Simulation summary

With HSE06+SOC, we obtain for p-type carriers in BiCuW2O8 [P-1] a Seebeck coefficient S at T = 600 K and doping concentration 1e+18 cm⁻³ of 755 μV K⁻¹, a Seebeck coefficient S at T = 600 K and doping concentration 1e+19 cm⁻³ of 556 μV K⁻¹, a Seebeck coefficient S at T = 600 K and doping concentration 1e+20 cm⁻³ of 358 μV K⁻¹ and a Seebeck coefficient S at T = 600 K and doping concentration 1e+21 cm⁻³ of 160 μV K⁻¹.
Calculations on S on N's site next to a vacancy of N in wurtzite AlN [P63mc] with HSE06 hybrid DFT yield a spin magnetic moment in the +3 charge state of 1 μB, a spin magnetic moment in the +2 charge state of 0 μB, a spin magnetic moment in the +1 charge state of 1 μB, a spin magnetic moment in the 0 charge state of 0 μB, a spin magnetic moment in the -1 charge state of 1 μB and a spin magnetic moment in the -2 charge state of 0 μB.
With r2SCAN meta-GGA, we obtain for Pd2Ag3Au [Cmmm] an elastic stiffness constant C11 of 165 GPa, an elastic stiffness constant C12 of 118 GPa, an elastic stiffness constant C13 of 122 GPa, an elastic stiffness constant C22 of 163 GPa, an elastic stiffness constant C23 of 125 GPa and an elastic stiffness constant C33 of 163 GPa.
Calculations on Sr2ZnTeS5 [Cmc21] with r2SCAN meta-GGA yield a density of states effective mass for electrons of 1.1 m_e, a Nc at 300 K of 2.8e+19 cm⁻³, an energy separation to the next conduction band of 0.42 eV, a hole eff. mass of 0.48 m_e, a hole density-of-states effective mass of 0.74 m_e and a valence band effective density of states Nv at 300 K of 1.6e+19 cm⁻³.
Calculations on TiMoSb4 [Cm] with r2SCAN meta-GGA yield an elastic stiffness constant C11 of 223 GPa, an elastic stiffness constant C12 of 55.9 GPa, an elastic stiffness constant C13 of 37.8 GPa, an elastic stiffness constant C22 of 152 GPa, an elastic stiffness constant C23 of 64.4 GPa and an elastic stiffness constant C33 of 179 GPa.
Calculations on Sr2CaPd3Sb4 [P-4m2] with r2SCAN+rVV10 yield a number of electrons in occupied 4d states per Pd atom of 9.4, an occupied Pd 4d band center relative to the Fermi level of -3.07 eV, a number of electrons in occupied 5s states per Sb atom of 1.7, an occupied Sb 5s band center relative to the Fermi level of -9.35 eV, a number of electrons in occupied 5p states per Sb atom of 4.0 and an occupied Sb 5p band center relative to the Fermi level of -2.75 eV.
Calculations on Hg2TcO2F4 [C2/m] with r2SCAN+rVV10 yield a calculated Eg^dir of 1.41 eV and a calculated Eg (with SOC) of 1.22 eV.
With r2SCAN meta-GGA, we obtain for cerium [Cmcm] a shear modulus of elasticity of 36.6 GPa, an elastic modulus of 86.6 GPa, a Poisson ratio of 0.18, a calculated density of 9.17 g/cc, a K of 43.9 GPa and a universal anisotropy index A^U of 0.39. As measured, Ce (Fm-3m) has a shear modulus of 11.2 GPa (at room temperature, by ultrasonic pulse overlap, on a polycrystal), a Young's modulus of 30 GPa (293 K, low reliability) and a bulk modulus of 21.5 GPa (CRC handbook value). As measured, Ce (γ, fcc, Fm-3m) has a Poisson's ratio of 0.248 (298 K) and a density of 6.77 g/cm³.
With r2SCAN meta-GGA, we obtain for La2Pt2O5 [P42/m] an elastic stiffness constant C16 of 15.6 GPa.
With r2SCAN+rVV10, we obtain for Ru2I3Br3 [Pm] a shortest Ru–Br bond length of 2.47 Å and a shortest Ru–I bond length of 2.65 Å.
Calculations on F-43m CdS(100) on P63/mmc MoTe2(0001) with r2SCAN+rVV10 with HSE06 band edges yield a VBO (film relative to the substrate) of -0.692 eV and a CBO (film relative to the substrate) of 0.210 eV. Measurements on the interface of MoTe2 with CdS (wurtzite) find a valence band offset of 0.9 eV (MoTe2's edge is the higher, textured CdS(0001) film on MoTe2(0001), photoemission).
With r2SCAN+U, we obtain for MnAlBO4 [Pnma] a B0 of 176 GPa.
With HSE06 hybrid DFT, we obtain for CoIr3 [R-3m] a calculated bandgap of 0.0 eV.
With r2SCAN meta-GGA, we obtain for Ru3ZnAl4 [P4/mmm] a V/N of 14 A^3/atom.
With r2SCAN+U, we obtain for Cs2NaMnF6 [C2/m] (temp. 300 K) an a-axis lattice thermal conductivity of a single 100 nm grain of 0.91 W/m-K, a lattice contribution to the thermal conductivity along b within one grain of size 100 nm of 0.90 W/m-K and a lattice thermal conductivity κL of an individual 100 nm crystallite along the c axis of 0.84 W/m-K.
With r2SCAN meta-GGA, we obtain for an eta-Zr3Zn3O(331) slab a surface energy of 1.7 J m⁻².
With r2SCAN+rVV10 with HSE06 band edges, we obtain for SiGe (110) (F-43m) covered by BAs (110) (F-43m) a VBO (film relative to the substrate) of 0.25 eV and a CBO (film relative to the substrate) of 0.99 eV.
With r2SCAN+rVV10, we obtain for Sc2Br3 [C2/m] an electron band mass of 2.10 m_e.
With r2SCAN+rVV10, we obtain for C6H8N2OS [P21/c] a calculated Eg^dir of 3.51 eV.
With r2SCAN meta-GGA, we obtain for W6MoCr [P4/mmm] a Drude plasma frequency of 5.92 eV, a square root of the mean-square Fermi velocity of 6.52 ×10⁵ m/s, a resistivity–mean free path product (ρλ) of 9.77 ×10⁻¹⁶ Ω m², a minimum plasma frequency of 5.90 eV, a highest plasma frequency ωp in any direction of 5.95 eV and a ρλ along the most favorable axis of 9.52 ×10⁻¹⁶ Ω m².
Calculations on a-(Ta2O5)0.471(SiO2)0.265(HfO2)0.176(TiO2)0.088 with r2SCAN+rVV10 (remark: a learned potential made the glass) yield a mass density (ρ) of 6.438 g/cc, a Young's modulus E of 87.859 GPa, a mean cationic coordination number ⟨CN⟩ of 5.353, an average bond length of 1.925 Å and an energy of formation from the elements of -3.087 eV atom⁻¹.
Calculations on Nb2NiIr5 [Amm2] with r2SCAN meta-GGA yield an intensity reflection coefficient at 450 nm of 61 %, an intensity reflection coefficient at 550 nm of 57 %, an intensity reflection coefficient at 633 nm of 56 % and an intensity reflection coefficient at 650 nm of 56 %.
With r2SCAN meta-GGA, we obtain for Li2W2O7 [P-1] an average volume of lithium atoms by Bader partitioning of 3.3 Å3, an average volume of tungsten atoms by Bader partitioning of 9.2 Å3 and an average volume of oxygen atoms by Bader partitioning of 15.3 Å3.
Calculations on p-type carriers in HfSnO4 [Cmmm] with r2SCAN+SOC yield a highest power factor normalised by the relaxation time at 300 K of 5.4 ×10¹⁰ W/(m K² s), a highest power factor normalised by the relaxation time at 600 K of 15 ×10¹⁰ W/(m K² s) and a highest power factor normalised by the relaxation time at 900 K of 29 ×10¹⁰ W/(m K² s).